{"formula": "NdOsSi3", "sg": "I4mm", "xc": "r2SCAN", "elastic constant C11 [GPa]": 217, "elastic constant C12 [GPa]": 71.3, "elastic constant C13 [GPa]": 89.4, "elastic constant C33 [GPa]": 233, "elastic constant C44 [GPa]": 67.9, "elastic constant C66 [GPa]": 68.9}
{"formula": "B1 BaSe", "xc": "r²SCAN+rVV10", "elastic constant C11 [GPa]": 95.4, "elastic constant C12 [GPa]": 13.4, "elastic constant C44 [GPa]": 16.0}
{"formula": "ε-TaN", "sg": "P-62m", "case": "isolated Si impurity", "xc": "r2SCAN", "remark": "it replaces Ta", "solution energy at the solubility limit [eV]": 2.90}
{"formula": "AgGa3Al12", "sg": "P4/mmm", "xc": "r2SCAN", "3p-projected electron count per Al site in the occupied bands": 2.0, "mean energy of the filled aluminum 3p states measured from the Fermi level [eV]": -4.44}
{"formula": "MnZnSe2", "sg": "P-4m2", "xc": "PBEsol+DMFT", "remark": "not the ground state", "calculated band-gap energy [eV]": 1.38}
{"formula": "Na4ScSbO6", "sg": "C2", "xc": "r2SCAN", "minimum Sb–O interatomic distance [Å]": 2.01, "minimum Sc–O interatomic distance [Å]": 2.13, "minimum Na–O interatomic distance [Å]": 2.28}
{"formula": "Fm-3m Al(111) on P63/m Si3N4(0001)", "xc": "r²SCAN+rVV10", "remark": "this method failed a lab check: work of separation", "work per unit area to separate the interface into two free surfaces [J/m^2]": 2.62}
{"formula": "2H-TaSe2", "case": "shear strain of +1.12% between the [1-100] and [0001] directions", "xc": "LDA", "density of electronic states g(E) within roughly 0.2 eV on either side of the Fermi level [states/eV per atom]": 0.837, "E_strain [meV/atom]": 0.065, "shear stress τ [GPa]": 0.088}
{"formula": "chalcostibite CuSbS2", "sg": "Pnma", "observed": "CuSbS2 (orthorhombic chalcostibite, Pnma): highest zone-centre phonon = 332 cm⁻¹ (film, Raman spectroscopy)", "xc": "r2SCAN", "remark": "without LO-TO splitting", "highest optical phonon frequency at Γ [cm^-1]": 340}
{"formula": "GeNb2O6", "sg": "C2/c", "case": "n-type carriers", "xc": "r²SCAN+SOC", "Seebeck coefficient at 600 K and a carrier concentration of 1e+18 cm⁻³ [uV/K]": -752, "Seebeck coefficient at 600 K and a carrier concentration of 1e+19 cm⁻³ [uV/K]": -554, "Seebeck coefficient at 600 K and a carrier concentration of 1e+20 cm⁻³ [uV/K]": -356, "Seebeck coefficient at 600 K and a carrier concentration of 1e+21 cm⁻³ [uV/K]": -165}
{"formula": "Ta3AlC2 MAX phase", "case": "Ge_C, substituted fraction x = 1/16", "xc": "r²SCAN+SOC", "remark": "doubtful: it includes the strain energy of another functional's geometry", "energy of substitution [eV]": 5.06}
{"formula": "NaBeCrTe3", "sg": "Cmcm", "xc": "HSE06", "calculated band-gap energy [eV]": 0.00}